crystal  symmetry  functional  remark  result  expt.
B₂O₆SrTi  R3̄, rhombohedral  DFT (r2SCAN)  -  electronic permittivity 3.72; ionic permittivity 10.9; refractive index 1.93; birefringence 0.229; reflectance below the gap 0.101; electronic polarisability 12.8 Å³ per formula unit  -
brookite (O₂Ti)  -  DFT (r2SCAN)  -  electronic permittivity 6.37; ionic permittivity 55.4; refractive index 2.52; birefringence 0.118; reflectance below the gap 0.187; electronic polarisability 4.93 Å³ per formula unit  refractive index = 2.6 (brookite, at 589 nm, single value), size of the birefringence = 0.117 (brookite, single crystal, at 589 nm); O2Ti (rutile, P42/mnm): electronic permittivity = 7.37 (weighted mean over directions)
hexagonal SeZn  -  hybrid DFT (HSE06)  -  electronic permittivity 5.95; refractive index 2.44; birefringence 0.025; reflectance below the gap 0.175; electronic polarisability 6.77 Å³ per formula unit  SeZn (F-43m): refractive index = 2.43 (IR window material); SeZn (phase not stated): electronic permittivity = 5.9 (optical dielectric constant)
CaS₂Sr  P4/nmm, tetragonal  hybrid DFT (HSE06)  -  electronic permittivity 4.32; refractive index 2.08; birefringence 0.002; reflectance below the gap 0.123; electronic polarisability 12.6 Å³ per formula unit  -
Ca₃MnNiO₆  R3̄c, rhombohedral  r2SCAN+U and HSE06  -  electronic permittivity 4.27; ionic permittivity 10.4; refractive index 2.07; birefringence 0.163; reflectance below the gap 0.121; electronic polarisability 15.7 Å³ per formula unit  -
BaCoCr₂O₈  C2/m, monoclinic  r2SCAN+U and HSE06  has imaginary modes  electronic permittivity 3.60; refractive index 1.90; birefringence 0.138; reflectance below the gap 0.096; electronic polarisability 20.4 Å³ per formula unit; highest polar longitudinal frequency 1017 cm-1  -
BiCuF₆  R3̄, rhombohedral  hybrid DFT (HSE06)  -  electronic permittivity 3.86; refractive index 1.97; birefringence 0.093; reflectance below the gap 0.106; electronic polarisability 13.4 Å³ per formula unit  -
LiScSiO4  Pnma  hybrid DFT (HSE06)  -  electronic permittivity 3.08; refractive index 1.75; birefringence 0.041; reflectance below the gap 0.075; electronic polarisability 7.30 Å³ per formula unit  -
KMgP  P4/nmm  DFT (r2SCAN)  -  electronic permittivity 5.34; ionic permittivity 4.86; refractive index 2.31; birefringence 0.222; reflectance below the gap 0.157; electronic polarisability 10.6 Å³ per formula unit  -
CaO₁₀V₄  Pmm2, orthorhombic  hybrid DFT (HSE06)  -  electronic permittivity 4.02; refractive index 2.01; birefringence 0.268; reflectance below the gap 0.112; electronic polarisability 23.3 Å³ per formula unit  -
O₇Rb₆Si₂  P2₁/c, monoclinic  DFT (r2SCAN)  -  electronic permittivity 2.58; ionic permittivity 5.17; refractive index 1.61; birefringence 0.006; reflectance below the gap 0.054; electronic polarisability 23.6 Å³ per formula unit  -
F₁₂ORb₂Zr₃  R3̄m, rhombohedral  DFT (r2SCAN)  -  electronic permittivity 2.51; ionic permittivity 7.45; refractive index 1.58; birefringence 0.029; reflectance below the gap 0.051; electronic polarisability 20.6 Å³ per formula unit  -
CaCoF₆Li  C2/c, monoclinic  r2SCAN+U and HSE06  has imaginary modes  electronic permittivity 2.26; refractive index 1.50; birefringence 0.022; reflectance below the gap 0.041; electronic polarisability 7.74 Å³ per formula unit; highest polar longitudinal frequency 615 cm-1  -
fluorite CaF₂  -  RPBE  -  electronic permittivity 2.21  electronic permittivity = 2.056 (at visible frequencies)
KNd2NbO6  C2/m  hybrid DFT (HSE06)  -  electronic permittivity 3.67; refractive index 1.92; birefringence 0.033; reflectance below the gap 0.099; electronic polarisability 17.0 Å³ per formula unit  -
GdNaO₄Ti  P4/nmm, tetragonal  hybrid DFT (HSE06)  -  electronic permittivity 3.92; refractive index 1.98; birefringence 0.066; reflectance below the gap 0.108; electronic polarisability 10.3 Å³ per formula unit  -
Ag2BeGeS4  I-4  hybrid DFT (HSE06)  -  electronic permittivity 5.90; refractive index 2.43; birefringence 0.069; reflectance below the gap 0.174; electronic polarisability 23.4 Å³ per formula unit  -
AlFO₃Sr₂  P4/nmm, tetragonal  hybrid DFT (HSE06)  -  electronic permittivity 3.00; refractive index 1.73; birefringence 0.015; reflectance below the gap 0.072; electronic polarisability 8.74 Å³ per formula unit  -
Ag₃LaS₃  R3̄, rhombohedral  DFT (r2SCAN)  -  electronic permittivity 6.97; ionic permittivity 8.01; refractive index 2.64; birefringence 0.067; reflectance below the gap 0.203; electronic polarisability 25.5 Å³ per formula unit  -
YAgTe2  P-421m  hybrid DFT (HSE06)  -  electronic permittivity 9.06; refractive index 3.01; birefringence 0.137; reflectance below the gap 0.251; electronic polarisability 20.4 Å³ per formula unit  -
NaNdO2  I41/amd  hybrid DFT (HSE06)  -  electronic permittivity 3.46; refractive index 1.86; birefringence 0.012; reflectance below the gap 0.091; electronic polarisability 6.65 Å³ per formula unit  -
CoO₉Sb₂Sr₃  C2/m, monoclinic  r2SCAN+U and HSE06  has imaginary modes  electronic permittivity 3.87; refractive index 1.97; birefringence 0.022; reflectance below the gap 0.106; electronic polarisability 22.4 Å³ per formula unit; highest polar longitudinal frequency 756 cm-1  -
Sc2O2S  P-3m1  DFT (r2SCAN)  -  electronic permittivity 5.82; lowest optical vibration at Γ 197 cm⁻¹; highest vibration at Γ, with the longitudinal shift 627 cm⁻¹  -
O₃PrSc  Pnma, orthorhombic  hybrid DFT (HSE06)  -  electronic permittivity 4.27; refractive index 2.07; birefringence 0.046; reflectance below the gap 0.121; electronic polarisability 8.18 Å³ per formula unit  O3PrSc (Pnma): refractive index = 2.2 (film, ellipsometry at 400 nm)